Calculated properties

InGa<sub>4</sub>P<sub>3</sub>As<sub>2</sub> (Imm2) by DFT-PBEsol => m<sub>h</sub>* (harmonic average over directions) 0.139 m_0
c-trizirconium tetranitride by DFT-r2SCAN => main component V<sub>zz</sub> of the EFG tensor at Zr 13.0 ×10²¹ V/m², quadrupole asymmetry parameter for zirconium 0.00, Zr quadrupolar coupling constant C<sub>Q</sub> (absolute value) 55.1 MHz, highest pure quadrupole resonance frequency of zirconium 16.5 MHz, main component V<sub>zz</sub> of the EFG tensor at N 0.83 ×10²¹ V/m², quadrupole asymmetry parameter for nitrogen 0.00
CoAg<sub>7</sub> (Fm-3m), same cell size and shape as CoPd<sub>7</sub> by DFT-PBEsol => average nearest-neighbor distance 2.717 Å, average distance from the Ag site to its 12 nearest neighbors 2.717 Å
CoNi<sub>4</sub>Cu (P4/mmm) by DFT-r2SCAN => magnetic moment at the Co site 1.98 Bohr magnetons
CuAu-ordered CuInTe2 (P-4m2) by r²SCAN+rVV10 => formation enthalpy -0.33 eV/atom; vs experiment: CuInTe2 (I-42d): formation enthalpy -107.1 kJ/mol, or -0.2775 eV/atom
Hf6GaSb2 (P-62m) by DFT-HSE06 => formation enthalpy -0.60 eV/atom
TiSi2-type titanium digermanide, (100) biaxial strain, ε = -1% by r²SCAN+D3(BJ)-ATM => mean atomic volume 15.4 Å³ per atom; vs experiment: unstrained TiGe2 (Fddd): volume 15.97 Å³/atom (diffraction)
Na<sub>2</sub>CaHgSb<sub>2</sub> (Pmc2<sub>1</sub>) by r²SCAN with spin–orbit coupling => band gap E<sub>g</sub> including spin-orbit coupling (r2SCAN) 0.18 eV
ML GaS/Pt<sub>3</sub>Sn(111) interface by r²SCAN+rVV10 => energy per unit area to separate the interface into unrelaxed slabs 0.390 J m⁻², height of the monolayer above the substrate surface 3.32 Å, work function Φ of the contact 5.10 eV, vacuum level with the sheet relative to that without it -0.322 eV
NaGeSbO<sub>5</sub> (C2/c) by DFT-r2SCAN => second-order elastic constant C<sub>11</sub> 130 GPa, second-order elastic constant C<sub>12</sub> 66.5 GPa, second-order elastic constant C<sub>13</sub> 61.3 GPa, second-order elastic constant C<sub>22</sub> 240 GPa, second-order elastic constant C<sub>23</sub> 73.0 GPa, second-order elastic constant C<sub>33</sub> 224 GPa
LaCoF7 (P21/c) by r²SCAN+U shifted to the HSE06 gap => photon energy at which the direct absorption coefficient reaches 1 μm⁻¹ 3.79 eV, theoretical onset–gap separation (E<sub>onset</sub> − E<sub>gap</sub>) 0.06 eV, photon energy at which the direct absorption coefficient reaches 10 μm⁻¹ 4.64 eV, direct absorption coefficient at 589 nm 0.00 per μm, ideal PCE at 0.5 μm absorber thickness (direct transitions only) 0.2 %
C<sub>18</sub>H<sub>16</sub>CuNa<sub>2</sub>O<sub>16</sub> (P-1) by r²SCAN+rVV10 => second-order elastic constant C<sub>11</sub> 48.7 GPa, second-order elastic constant C<sub>12</sub> 15.6 GPa, second-order elastic constant C<sub>13</sub> 36.3 GPa, second-order elastic constant C<sub>22</sub> 36.9 GPa, second-order elastic constant C<sub>23</sub> 19.5 GPa, second-order elastic constant C<sub>33</sub> 81.5 GPa
HfTa<sub>4</sub>C<sub>5</sub> (tetratantalum hafnium pentacarbide) (I4/mmm) by DFT-PBEsol => DOS near E<sub>F</sub> (about ±0.2 eV) 0.295 states/eV per atom, isotropic shear modulus μ (Hill approximation) 225.8 GPa, Hill Young's modulus E<sub>H</sub> 550.6 GPa, second-order elastic constant C<sub>11</sub> 610.5 GPa, second-order elastic constant C<sub>12</sub> 239.0 GPa, second-order elastic constant C<sub>13</sub> 125.5 GPa; vs experiment: Ta0.8Hf0.2C (alloy, Fm-3m): Young's modulus 484 GPa (nanoindentation)
Y<sub>6</sub>Hg<sub>2</sub>AlIn<sub>3</sub> (I4mm) by HISS => DOS near E<sub>F</sub> (about ±0.4 eV) 0.459 states/eV per atom
Cs<sub>3</sub>Ca<sub>2</sub>I<sub>2</sub>Br<sub>5</sub> (I4/mmm) by r²SCAN+rVV10 => Cs 5p orbital occupancy per atom 6.0, occupied Cs 5p band center relative to the valence band maximum -6.82 eV, I 5p orbital occupancy per atom 5.7, occupied I 5p band center relative to the valence band maximum -0.37 eV, Br 4p orbital occupancy per atom 5.8, occupied Br 4p band center relative to the valence band maximum -1.52 eV
CsBe<sub>4</sub>P<sub>2</sub>As (P4/mmm) by PET-MAD-S 1.6 (machine-learned potential) (remark: without LO-TO splitting) => ω<sub>max</sub>(Γ) 574 cm-1